First-principles data

## MgCd₂O₃ [P3̄m1, No. 164], under biaxial strain of -0.75% in the (0001) plane
r²SCAN results
E_strain: 1.201 meV per atom
⟨σ∥⟩ (tension positive): -1.962 GPa

## TlNCl [Immm, No. 71]
r2SCAN+rVV10 results
volume per atom: 28 Å³/atom

## SrPtAs [P6̄m2, No. 187]
r²SCAN results
solar absorptance of an opaque sample: 50 %
energy width ΔE of the hyperbolic window: 0.62 eV
mean imaginary part of the interband dielectric function from 800 to 2500 nm: 8.3

## Tm₃Ni₇B₂ [P6₃/mmc, No. 194]
r²SCAN results
imaginary dielectric function ε2 (interband only) at 0.5 eV: 44
imaginary dielectric function ε2 (interband only) at 0.75 eV: 61
imaginary dielectric function ε2 (interband only) at 1 eV: 53
imaginary dielectric function ε2 (interband only) at 1.25 eV: 38
imaginary dielectric function ε2 (interband only) at 1.5 eV: 32
imaginary dielectric function ε2 (interband only) at 2 eV: 22

## Sc₂LiCuO₄ [R3̄m, No. 166], superlattice, 2/2 stacking
GGA-PBEsol results
formation energy from the elements: -2.7 eV/atom

## CuPd3O4 [Pmna], temperature: 300
Boltzmann equation in r2SCAN+rVV10 results
average phonon broadening relative to mode frequency at 300 K from the BTE with the r2SCAN functional: 0.42 %
wave-like tunneling fraction of the lattice thermal conductivity at 300 K from the Boltzmann transport equation with r2SCAN: 0.47 %

## CuSO₄ [P1̄, No. 2]
r2SCAN+U results
largest local spin moment inside an integration sphere: 0.75 μ_B
lab value: CuSO4 (Pnma): ordered moment 1 μB (powder, for Cu, neutron diffraction)

## PbN₂I₂ [C2/m, No. 12]
r2SCAN+rVV10 results
average QTAIM atomic volume of Pb: 26.6 Å3
average QTAIM atomic volume of N: 19.6 Å3
average QTAIM atomic volume of I: 50.5 Å3

## Cu₂HgSnTe₃Se [Cm, No. 8], 300 K
r2SCAN+rVV10 results
lattice thermal conductivity along the a axis: 2.2 W/mK
b-direction phonon thermal conductivity kph: 2.2 W/mK
κ_lat (c axis): 1.8 W/mK

## Pd₈InBi₂ [Immm, No. 71]
r²SCAN results
bulk modulus K: 137 GPa

## ZrIn2Ga [I4/mmm]
PET-MAD-S 1.6 (machine-learned potential) results
formation energy from the elements: -0.4 eV/atom

## C10H10CdI2N10 [P-1]
r2SCAN+rVV10 results
theoretical energy gap: 3.5 eV

## RhNi₃Pd₂ [P4/mmm, No. 123]
r²SCAN results
crystallographic density Dx: 10.65 g cm⁻³
mean NN distance: 2.589 angstrom
a: 2.667 angstrom
cell parameter along the c axis: 10.78 angstrom
avg. NN distance at the Ni site (12 neighbors): 2.626 angstrom

## TmLuOs [Pnma, No. 62]
r²SCAN results
lowest formation energy of an AB + BA antisite defect pair: 0.07 eV

## Tl4PbTe3 [I4/mcm], on the r2SCAN+rVV10 structure
r2SCAN0 results
theoretical minimum direct band gap: 1.16 eV
lab value: band gap 0.19 eV (tetragonal, single crystal, ellipsometry / UV-vis diffuse reflectance)

## Hf₃CoTe [P2₁/m, No. 11]
r²SCAN results
Hf 5d orbital occupancy per atom: 3.2
occupied Hf 5d band centre relative to EF: -2.16 eV
Co 3d orbital occupancy per atom: 7.8
occupied Co 3d band centre relative to EF: -2.12 eV
Te 5s orbital occupancy per atom: 1.6
occupied Te 5s band centre relative to EF: -13.12 eV